| compound | space group | system | experimental value | method | remark | result |
|---|---|---|---|---|---|---|
| RuSi2 | Cmce | electron transport | - | r2SCAN with spin–orbit coupling | The undoped crystal's own electrons and holes change the coefficient by 10 μV/K or more up to 10¹⁸ per cm³ at 600 K and up to 10¹⁹ at 900 K, and the second set's often at heavier doping and lower temperature too. Those values, of which some even have their sign reversed, hang on the gap, and on giving electrons and holes the same relaxation time. HSE06 gives these bands a gap of 1.13 eV | thermopower S with 1e+18 carriers/cm³ at 300 K -624 μV K⁻¹; thermopower S with 1e+19 carriers/cm³ at 300 K -430 μV K⁻¹; thermopower S with 1e+20 carriers/cm³ at 300 K -263 μV K⁻¹; thermopower S with 1e+21 carriers/cm³ at 300 K -125 μV K⁻¹ |
| ordered Mg0.5Cd0.5O | Cm | Cd monovacancy, 2a (0.51, 0, 0.51), allowed μi giving the lowest defect ΔHf | - | r2SCAN with HSE06 band edges | - | E_form (EF at midgap) 3.95 eV |
| ordered Ga0.75Al0.25N | R3m | uniaxial [11-20] strain of -0.8% | Ga0.75Al0.25N (alloy, P63mc): band gap 3.95 eV (film, 106 nm, 300 K, spectroscopic ellipsometry) | HSE06 hybrid DFT | - | theoretical bandgap energy 3.4 eV |
| CaPtAg | Cmcm | - | - | r2SCAN meta-GGA | - | ε′(633 nm) -4.1; ε2 at 633 nm 15 |